Simulation summary

GeSe (Cmc2$_1$), keeping the SiSe lattice / DFT-HSE06 / calculated E$_g$ (direct): 1.468 eV; vs observed: unstrained GeSe (orthorhombic layered, Pnma): smallest direct gap 1.21 eV (300 K, photoreflectance)